With revPBE, we obtain for HfZrC2 (P4/mmm) an energy of formation of -0.9 eV/atom. Calculations on cubic K₂S (potassium sulfide) (No. 225) with PET-OMat-S (machine-learned potential) yield a volume of 35 Å³/atom. Measurements on K2S (Fm-3m) find a volume of 33.65 Å³/atom (diffraction). Calculations on InSnGeTe (R-3m) with HSE06 yield a calculated least direct gap of 0.31 eV. Calculations on orthorhombic YFe₄Si₂ (No. 58) with r2SCAN yield a net moment of 1.3 μB/atom. With r²SCAN+rVV10, we obtain for Pb3O2(CO3) (Cmc21) a volume of 16 Å³/atom. Measurements on Pb3O2(CO3) (Pnma) find a volume of 16.12 Å³/atom (diffraction). With r²SCAN+rVV10, we obtain for tetragonal BaCu₂O₄ (No. 131) (no spin) a volume of 17 Å³/atom. With r²SCAN+U+V (U and V by linear response), we obtain for monoclinic Li₃Fe(PO₄)₂ (No. 12) a largest moment of an atom by r2SCAN+U+V of 4.09 μB. With r2SCAN, we obtain for hexagonal Tl₆Cr₂O₇ (No. 174) a largest atomic moment of 1.76 μB, a magnetisation of 0.15 T, a size of the spin polarisation at Fermi level of 100 % and a lead of parallel spins over the best other order of 2 meV per magnetic atom. Calculations on a neutral Pt antisite on the Ni site in Cu3Au-type Pt₃Ni (32-atom cell, Pt-rich) with r2SCAN (remark: doubtful: it includes the strain energy of another functional's geometry) yield a defect formation energy of 0.0 eV. Calculations on PdSb3As3P (Pm-3m) with LDA yield a density of 7.24 g/cm³ and a states at Fermi level of 0.50 per eV per atom. Calculations on trigonal PbCdI₃ (No. 162) with r²SCAN+rVV10 yield a density of 5.72 g/cm³, an energy above competing phases of 110 meV/atom and a cohesive energy of 2.30 eV/atom. With the learned potential PET-OMATPES (at r²SCAN's structures), we obtain for monoclinic Sr₂MgWO₆ (strontium magnesium tungstate) (No. 14) a formation energy by a learned potential of -3.065 eV per atom, a height by a learned potential above the mixture, or above the other try of -58 meV per atom and a pressure by a learned potential at DFT's cell of 1 GPa. Calculations on rosiaite (lead metaantimonate) with PET-OMat-S (machine-learned potential) yield a mean lattice thermal conductivity at 300 K of 4.653 W/(m K), a lattice thermal conductivity across the c axis at 300 K of 5.948 W/(m K), a lattice thermal conductivity along the c axis at 300 K of 2.062 W/(m K) and a mean lattice thermal conductivity at 300 K with a single isotope of each element of 4.677 W/(m K). Calculations on monoclinic Cs₂NiAuO₄ (No. 12) with r²SCAN+U (remark: the magnetic order is undecided) yield a largest atomic moment of 0.81 μB, a magnetisation of 0.06 T and a lead of parallel spins over the best other order of 0.0 meV per magnetic atom. With r²SCAN+rVV10, we obtain for hexagonal NbMo₃Mn₃ (No. 187) a volume of 14 Å³/atom. Calculations on beta-SrCN2 (R-3m) (+0.8% biaxial strain in the (0001) plane) with HSE06@PBE yield a calculated smallest direct gap of 5.349 eV. Calculations on antifluorite Rb2S (Fm-3m) (at 2 GPa) with HSE06 yield a calculated band gap of 3.3 eV. Calculations on trigonal NaTa(BO₃)₂ (No. 163) with HSE06 yield a calculated band gap of 5.6 eV. With r2SCAN, we obtain for Ta3VC4 (Cmmm) a bulk modulus of 324 GPa. With r2SCAN, we obtain for monoclinic Na₄Ni₃ScO₈ (No. 12) an energy of formation of -1.8 eV/atom. With r²SCAN+rVV10, we obtain for KC5F3 (P-3) a density of 2.77 g/cm³, an energy above competing phases of 195 meV/atom and a cohesive energy of 5.71 eV/atom. With PBE, we obtain for tetragonal Sr₅Pb₃ (No. 139) (remark: doubtful: the cell and its end members may not have kept one structure) an energy of mixing from Sr and Pb in the Fm-3m structure of -327.8 meV/atom. Calculations on tetragonal Cs₂NiF₅ (No. 123) with HSE06 yield a band gap by HSE06 of 3.68 eV. With r²SCAN+rVV10, we obtain for tetragonal CsInH₄ (No. 141) a density of 3.50 g/cm³ and a cohesive energy of 2.28 eV/atom.